DFT results

TaRhIr2 (space group P4/mmm) by PET-OMAD-S (machine-learned potential) → lowest optical phonon at the zone centre (negative if imaginary) 130.9 cm⁻¹, mean linear thermal expansion coefficient at 300 K 6.481 10⁻⁶/K, mean Grüneisen parameter at 300 K 2.120, heat capacity at constant pressure at 300 K 96.36 J/(mol K), entropy at 298.15 K 135.24 J/(mol K)
rutile SnO₂ by PET-OMAD-S (machine-learned potential) → lowest optical phonon at the zone centre (negative if imaginary) 49.04 cm⁻¹, mean linear thermal expansion coefficient at 300 K 3.755 10⁻⁶/K, thermal expansion coefficient across the c axis at 300 K 4.306 10⁻⁶/K, thermal expansion coefficient along the c axis at 300 K 2.652 10⁻⁶/K, mean Grüneisen parameter at 300 K 0.780, heat capacity at constant pressure at 300 K 56.85 J/(mol K) [experiment: linear thermal expansion coefficient 4 10⁻⁶/K (tetragonal), linear thermal expansion coefficient 4 10⁻⁶/K (in the basal plane, 295 K), linear thermal expansion coefficient 3.7 10⁻⁶/K (rutile, along c), Grüneisen parameter 0.88, heat capacity 52.6 J/(mol K) (cassiterite, 298.15 K)]
rhombohedral ordered SrSe₀.₅Te₀.₅ (space group R-3m) by PET-OMAD-S (machine-learned potential) → lowest optical phonon at the zone centre (negative if imaginary) 96.39 cm⁻¹, mean linear thermal expansion coefficient at 300 K 16.81 10⁻⁶/K, thermal expansion coefficient across the c axis at 300 K 19.94 10⁻⁶/K, thermal expansion coefficient along the c axis at 300 K 10.55 10⁻⁶/K, mean Grüneisen parameter at 300 K 1.438, heat capacity at constant pressure at 300 K 49.82 J/(mol K)
fluorite-type BaBr2 (space group Fm-3m) by DFT (PBEsol) → lowest optical phonon at the zone centre (negative if imaginary) 97.63 cm⁻¹, mean linear thermal expansion coefficient at 300 K 23.54 10⁻⁶/K, mean Grüneisen parameter at 300 K 1.799, heat capacity at constant pressure at 300 K 76.53 J/(mol K), entropy at 298.15 K 147.24 J/(mol K) [experiment: BaBr2 (Pnma): heat capacity 77 J/(mol K) (298 K), standard entropy 146 J/(mol K) (298 K)]